Calculated properties

1. ordered Cd0.25Hg0.75S [P-43m], +1.5% biaxial strain in the (110) plane: r2SCANh computed direct gap E_g,dir 0.632 eV
2. CdMg2O3 [I4/mmm], on the lattice of Mg2ZnO3: HSE06 computed direct gap E_g,dir 5.234 eV
3. B2C2Ca [I4/mcm]: PBEsol0 computed direct gap E_g,dir 2.308 eV
4. ordered Mg0.25Cd0.25Hg0.5Te [Pm]: DD-r2SCANH+SOC computed direct gap E_g,dir 1.008 eV
5. Zn2Ga2O5 [R3m], +3% biaxial strain in the (10-10) plane: DD-r2SCANH+SOC computed direct gap E_g,dir 3.697 eV
6. ordered ZnSe0.75Te0.25 [R3m]: WC computed direct gap E_g,dir 0.346 eV
7. SrPb3Te4 [Cmmm]: HLE17 computed direct gap E_g,dir 1.613 eV
8. Ga2InP3 [Pmm2], on the lattice of InGa2As3: HISS computed direct gap E_g,dir 1.610 eV
9. Cl2CuK [R-3m], -1% biaxial strain in the (0001) plane: HSE06 computed direct gap E_g,dir 5.066 eV
10. Cd2Pb3S5 [I4/mmm], +0.75% biaxial strain in the (100) plane: HISS+SOC computed direct gap E_g,dir 0.884 eV, hole effective mass m_h* harmonically averaged over directions 0.213 m₀
11. α-quartz SiO2 [P3221], at 3 GPa: LDA computed direct gap E_g,dir 6.405 eV [experiment: SiO2 (P42/mnm) at ambient pressure: optical gap = 8.75 eV (single crystal, 290 K, optical absorption threshold)]
12. BaKP [F-43m]: QSGW computed direct gap E_g,dir 2.566 eV
13. SrSe [P63/mmc]: r2SCAN computed direct gap E_g,dir 2.975 eV [experiment: SrSe (phase not stated): smallest direct gap = 4.47 eV (2 K, at X)]
14. GeMgO4Zn2 [Pmm2], on the lattice of MgSnZn2O4: rVV10 computed direct gap E_g,dir 2.118 eV
15. wurtzite BP, +6.75% shear strain between [1-100] and [11-20]: PBE0-1/3 computed direct gap E_g,dir 3.917 eV, elastic strain energy 31.50 meV per atom, shear stress component 13.03 GPa [experiment: BP (F-43m): smallest direct gap = 4.25 eV (film, photo- and electroreflectance)]
16. Al2In2NP3 [Pmm2], +3% uniaxial strain along [010]: rVV10 (remark: doubtful: the gap is so narrow that the bands may be crossed or inverted) computed direct gap E_g,dir 0.166 eV
17. BaBi2Ga2O7 [R32]: LAK computed direct gap E_g,dir 3.850 eV
18. AlCuSiTe4 [I-4], -1% biaxial strain in the (001) plane: PBEsol computed direct gap E_g,dir 1.179 eV
19. Al3AuO6 [P-1], at 6 GPa: rev-vdW-DF2 computed direct gap E_g,dir 1.993 eV
20. BiSe2 [C2/m], -0.75% biaxial strain in the (001) plane: HSE06+D3(BJ) computed direct gap E_g,dir 1.345 eV
21. Al5As6In2P [R3m]: GW (G₀W₀@HSE06) computed direct gap E_g,dir 2.108 eV
22. HfPb2S4 [Pbam]: r2SCAN computed direct gap E_g,dir 1.702 eV
23. C8H10N2O6 [P1]: HSE06+D3(BJ) computed direct gap E_g,dir 4.525 eV
24. O2Zr [Pnma]: HSE06 computed direct gap E_g,dir 5.998 eV [experiment: O2Zr (monoclinic, P21/c): smallest direct gap = 5.3 eV (electron energy loss spectroscopy)]